First-principles data

Within r2SCAN meta-GGA, MgIr3 (space group Cmmm) is found to have an interband contribution to ε2 at 0.5 eV of 79, an interband contribution to ε2 at 0.75 eV of 76, an interband contribution to ε2 at 1 eV of 63, an interband contribution to ε2 at 1.25 eV of 44, an interband contribution to ε2 at 1.5 eV of 39 and an interband contribution to ε2 at 2 eV of 23.
Within r2SCAN+U and HSE06, Ti2V4O9 (space group P-3c1) is found to have a high-frequency relative permittivity of 9.17, a lattice contribution to the static dielectric constant of 13.3, a real part of the refractive index of 3.03, a birefringence magnitude of 1.115, a reflectance R (hν < Eg) of 0.254 and a high-frequency polarizability α∞ of 27.0 Å³ per formula unit.
A dilute N solute on B's site in Sc2Rh5ZnB2 (space group P4/mbm) was studied in r2SCAN meta-GGA (remark: with a chemical potential of -1.27 eV for the replaced atom), where its impurity solution energy relative to its pure element equals 1.28 eV.
hexagonal tungsten disilicide (space group P6_222) was studied in PET-MAD-S 1.6 (machine-learned potential), where its V/N equals 13.3 A^3/atom. As measured, WSi2 (I4/mmm) has a volume of 13.48 Å³/atom (diffraction).
Ta3Re2 (space group I4/mmm) was studied in DFT (PBEsol), where its V/N equals 16.3 A^3/atom.
Within r2SCAN+rVV10, CdI2-type vanadium diiodide (space group P-3m1) is found to have a sliding energy barrier of 1.09 meV/Å².
Within DFT (PBEsol), Ti5In4Ga (space group P4/mmm) is found to have a DOS near EF (about ±0.2 eV) of 0.833 states/eV per atom.
Within DFT (PBEsol), TaNiSi (space group R-3m) is found to have a V/N of 14.9 A^3/atom.
C6H8AgIN2 (space group P-1) was studied in r2SCAN+rVV10 (remark: without LO-TO splitting), where its highest-frequency Γ mode without LO–TO splitting equals 3501 cm⁻¹.
Rubidium-site potassium in RbOH·H2O (space group Cmc21, No. 36) (in the growth limit that most favours this defect) was studied in r2SCAN with HSE06 band edges, where its formation energy for EF in the middle of the band gap equals 0.04 eV.
Within r2SCAN meta-GGA, La2Ni15Rh2 (space group R-3m) is found to have a Rh 4d orbital occupancy per atom of 8.3 and an occupied Rh 4d band center relative to the Fermi level of -2.97 eV.
Within r2SCAN+rVV10, LiYI3 (space group P2_1/m) is found to have a me* (DOS) of 2.4 m_0, an effective conduction band density of states (300 K) of 9.1e+19 per cm³, a separation between the lowest conduction band and the next one of the same spin of 0.05 eV, an effective mass of holes of 5.1 m_0, a hole density-of-states effective mass of 4.6 m_0 and a VB effective density of states at 300 K of 2.5e+20 per cm³.